Calculations on the scandium palladium phosphide ScPdP (F-43m) with HSE06 hybrid DFT yield a calculated smallest direct gap of 1.480 eV.

Calculations on GaInSSe (P3m1) (under biaxial strain of +0.75% in the (0001) plane) with CAM-B3LYP yield a calculated smallest direct gap of 3.679 eV.

Calculations on the (11-20) face of lanthanum gold oxide LaAuO (R-3m) (6.1 Å thick) with SCAN+rVV10 yield a calculated smallest direct gap of 1.472 eV.

With GW (G0W0@PBE), we obtain for Rb3SbSe4 (I-43m) a calculated smallest direct gap of 3.381 eV.

Calculations on the copper hafnium telluride Cu2HfTe3 (C2/m) (-3.6% uniaxial deformation along [100]) with BEEF-vdW yield a calculated smallest direct gap of 0.450 eV.

Calculations on BrHOSr (P63mc) with HSEsol+SOC yield a calculated smallest direct gap of 5.536 eV, a hole mass (harmonic mean over directions) of 1.099 m_e, a shear modulus (Hill average) of 15.97 GPa, a Young's modulus (Hill average) of 42.05 GPa, an elastic constant C11 of 68.26 GPa and an elastic constant C12 of 31.32 GPa.

With HSE06 hybrid DFT, we obtain for CdO6Sr2Te (Fm-3m) (cell parameters taken from Ba2CdTeO6) a calculated smallest direct gap of 2.813 eV. Experimentally, unstrained CdO6Sr2Te (P21/c) has a band gap of 3.8 eV (powder, diffuse reflectance).

Calculations on MgGa2SiN4 (Pmm2) with HSE06 hybrid DFT yield a calculated smallest direct gap of 2.956 eV.

With r2SCAN0, we obtain for Ba6S2Se3Te (C2/m) a calculated smallest direct gap of 3.556 eV.

With DD-PBE0, we obtain for GeMg4N8Sn3 (P1) a calculated smallest direct gap of 2.921 eV.

With DD-RSH-CAM, we obtain for AsCdLaO (P4/nmm) a calculated smallest direct gap of 1.954 eV.

With vdW-DF-cx, we obtain for GeMgS4Zn (I-4) a calculated smallest direct gap of 2.209 eV.